compound, space group, system, lab value, functional, remark, result
tetragonal TaRu, -, uniaxial strain ε = +0.75% along [001], unstrained TaRu (P4/mmm): volume 15.37 Å³/atom (diffraction), SG4, -, average volume per atom 15.5 Å³ per atom
Ti2GeSi, P21/m, "neutral Si vacancy, Si-rich", -, DFT-r2SCAN, -, E_f (unrelaxed) 3.07 eV; change in total magnetic moment 0.0 Bohr magnetons
Ba3Sr8Ca, P-31m, -, -, DFT-r2SCAN, -, Ba 5d PDOS at E_F (states/eV/Ba atom) 1.19; Sr 4d PDOS at E_F (states/eV/Sr atom) 0.88; Ca 3d PDOS at E_F (states/eV/Ca atom) 0.58
Sn3Mg2Se2Te3, Immm, -0.75% (001) biaxial strain, -, PET-MAD-S 1.6 (machine-learned potential), -, average volume per atom 27.8 Å³ per atom
Ba8Bi4OF2, I4/mmm, negative charge carriers (e⁻), -, r2SCAN + spin-orbit coupling, "The undoped crystal's own electrons and holes change the coefficient by 10 μV/K or more up to 10¹⁹ per cm³ at 300 K, up to 10²⁰ at 600 K and up to 10²⁰ at 900 K, and the second set's often at heavier doping and lower temperature too. Those values, of which some even have their sign reversed, hang on the gap, and on giving electrons and holes the same relaxation time. r2SCAN usually makes a gap too narrow. HSE06 gives these bands a gap of 0.38 eV", Seebeck coefficient at 600 K and a carrier concentration of 1e+18 cm⁻³ 54 μV K⁻¹; Seebeck coefficient at 600 K and a carrier concentration of 1e+19 cm⁻³ 16 μV K⁻¹; Seebeck coefficient at 600 K and a carrier concentration of 1e+20 cm⁻³ -95 μV K⁻¹
HoCoGe3, Cmmm, -, -, DFT-r2SCAN, -, resistivity ρ at 300 K 50.2 μΩ·cm
ScZrN2, P4/mmm, -, -, DFT-r2SCAN, -, volume-normalised absorption cross-section of a small spherical particle in water over 400–700 nm 41 μm²/μm³; volume-normalised absorption cross-section of a small spherical particle in water over 700–1350 nm 3.4 μm²/μm³
Y2B3C2, Cmmm, -, -, DFT-r2SCAN, -, slope of ω(P) for the highest-energy phonon 7.5 cm-1/GPa; Grüneisen parameter of the highest-frequency mode 0.72; lowest Grüneisen parameter among modes from 50 cm-1 upward 0.3; volumetric elastic modulus 152 GPa
SiSe2, Ibam, -, "highest zone-centre phonon 515 cm⁻¹ (bulk chain structure of edge-sharing tetrahedra, Raman)", HSE06+D3, without LO-TO splitting, maximum zone-center phonon frequency (no LO-TO splitting) 524 cm⁻¹
AuZn, P-6m2, -, AuZn (Pm-3m): volume 15.58 Å³/atom (diffraction), DFT-HSE06, -, average volume per atom 18.8 Å³ per atom
CdAlSbS, R3m, -, -, r2SCAN+rVV10, -, mean phonon frequency ⟨ω⟩ for Cd atoms 92 cm⁻¹; mean phonon frequency ⟨ω⟩ for Al atoms 301 cm⁻¹; mean phonon frequency ⟨ω⟩ for Sb atoms 125 cm⁻¹; mean phonon frequency ⟨ω⟩ for S atoms 238 cm⁻¹
TlHg2AlCl4, P1, -, -, r2SCAN + spin-orbit coupling, -, SOC-induced valence-band spin splitting 0.00 meV; valence-band spin-splitting coefficient α 0.09 eV Å; spin-orbit-induced spin splitting in the conduction band 180 meV